| Formula | Space group | System | Theory | Remark | Result | experiment |
|---|---|---|---|---|---|---|
| VRuBi | P4/nmm, #129 | - | r²SCAN+rVV10 | - | reflectance (450 nm) 58 %; reflectance (550 nm) 56 %; reflectance (633 nm) 54 %; reflectance (650 nm) 54 % | - |
| Cr3B4 | Immm, #71 | -0.8% uniaxial strain parallel to [001] | DFT (PBEsol) | - | volume 7.7 Å³/atom | unstrained Cr3B4 (Immm): volume 8.20 Å³/atom (diffraction) |
| monazite-type BiPO4 | - | N(O) defect, Wyckoff 4e, x = 0.35, y = 0.6, z = 0.04 | r²SCAN with HSE06 band edges | - | transition level above valence band (0/-1) 1.72 eV; transition level below conduction band (0/-1) 3.61 eV | - |
| ZnIn2Se4 | P-42m, #111 | - | DFT (r2SCAN) | signs depend on the cell's orientation | second-harmonic coefficient (d14) 40.8 pm/V | - |
| MgRhPdZn | F-43m, #216 | - | DFT (PBEsol) | without LO-TO splitting | highest zone-center phonon 309 cm-1 | - |
| ordered Zr0.5Ti0.5PtSi | P-4m2, #115 | - | PBEsol+SOC | doubtful: it includes the strain energy of another functional's geometry | formation energy -1.00 eV/atom | - |
| amorphous Al50N50 | - | H(i) defect, mean across sites | hybrid DFT (HSE06) | this method missed its lab check in oxides; a learned potential made the glass; only 1 of 6 sites gave a value | vertical level above valence band (charge 0 to +1) 1.48 eV; vertical level below conduction band (charge 0 to +1) 1.91 eV; vertical level above valence band (charge -1 to 0) 0.30 eV; vertical level below conduction band (charge -1 to 0) 3.43 eV | - |
| Zr5Si4 | P6_3/mcm, #193 | - | DFT (r2SCAN) | - | mean Bader charge (Zr) 1.27 e; mean Bader charge (Si) -1.58 e | - |